{"compound": "α-NaAlO₂", "space_group": "R3̄m, No. 166", "method": "r2SCAN+rVV10", "V/N [Å^3/atom]": 9.3}
{"compound": "YNiSb", "space_group": "F-43m", "method": "BLYP", "V/N [Å^3/atom]": 22.6, "experimental value": "volume 20.96 Å³/atom (diffraction)"}
{"compound": "B20 PtAl", "system": "at 1.5 gigapascals", "method": "EAM (force field)", "V/N [Å^3/atom]": 15.2}
{"compound": "AlB₂N₃", "space_group": "I4̄m2, No. 119", "method": "MS2", "V/N [Å^3/atom]": 7.2}
{"compound": "KCuGaF₆", "space_group": "P4̄2₁m, No. 113", "method": "r2SCAN", "V/N [Å^3/atom]": 13.6, "experimental value": "KCuGaF6 (P21/c): volume 13.52 Å³/atom (diffraction)"}
{"compound": "GaOs2O6", "space_group": "P21/c", "method": "r2SCAN", "V/N [Å^3/atom]": 10.5}
{"compound": "NaBaSb", "space_group": "P6̄2m, No. 189", "method": "r2SCAN", "V/N [Å^3/atom]": 35.5}
{"compound": "wurtzite ZnO", "space_group": "P63mc", "system": "at 4 GPa", "method": "LDA", "V/N [Å^3/atom]": 11.2, "experimental value": "ZnO (P63mc) at ambient pressure: volume 11.90 Å³/atom (298 K, diffraction)"}
{"compound": "Ca₃GeAs", "space_group": "Pm3̄m, No. 221", "method": "PET-OMat-S (machine-learned potential)", "V/N [Å^3/atom]": 33.4}
{"compound": "Sb", "space_group": "Pm-3m", "method": "PBE+D3(BJ)", "V/N [Å^3/atom]": 28.8, "experimental value": "volume 31.55 Å³/atom (diffraction)"}
{"compound": "LaSbTe", "space_group": "P4/nmm", "method": "r2SCAN+rVV10", "V/N [Å^3/atom]": 31.1}
{"compound": "Pt2ZnAl2Si", "space_group": "P-4m2", "method": "r2SCAN", "V/N [Å^3/atom]": 16.7}
{"compound": "AlB₃Sb₄", "space_group": "P6̄m2, No. 187", "method": "PET-OMat-S+D3(BJ) (machine-learned potential)", "remark": "doubtful: it relaxed to a cell whose proportions differ from the given one's by over 8%", "V/N [Å^3/atom]": 20.2}
{"compound": "AgMgPdSn", "space_group": "F-43m", "method": "LDA", "V/N [Å^3/atom]": 16.9}
{"compound": "Cs₂Te₂O₅", "space_group": "Amm2, No. 38", "method": "HSE06", "V/N [Å^3/atom]": 23.2}
{"compound": "LaOI", "space_group": "P4/nmm", "method": "optB86b-vdW", "V/N [Å^3/atom]": 26.0, "experimental value": "volume 26.12 Å³/atom (diffraction)"}
{"compound": "rock-salt LiCl", "method": "optB88-vdW", "V/N [Å^3/atom]": 16.6, "experimental value": "volume 17.00 Å³/atom (diffraction)"}
{"compound": "RaBaNH", "space_group": "R-3m", "method": "r2SCAN+rVV10", "V/N [Å^3/atom]": 24.1}
{"compound": "FeO2H", "space_group": "Pnnm", "method": "r2SCAN", "V/N [Å^3/atom]": 7.9, "experimental value": "FeO2H (Cmc21): volume 9.31 Å³/atom (diffraction)"}
{"compound": "C₅H₃N₂Cl₅", "space_group": "P1, No. 1", "method": "r2SCAN+D4", "V/N [Å^3/atom]": 15.7}
{"compound": "Sm3AuO6", "space_group": "P-1", "method": "PBE", "V/N [Å^3/atom]": 14.8, "experimental value": "volume 14.46 Å³/atom (diffraction)"}
{"compound": "TaVN", "space_group": "P3m1", "method": "PET-OMat-S (machine-learned potential)", "V/N [Å^3/atom]": 12.2}
{"compound": "SnI₂", "space_group": "Pnma, No. 62", "method": "r2SCAN+rVV10", "V/N [Å^3/atom]": 38.6}
{"compound": "LuPtSn", "space_group": "P6̄2m, No. 189", "method": "r2SCAN", "V/N [Å^3/atom]": 20.9}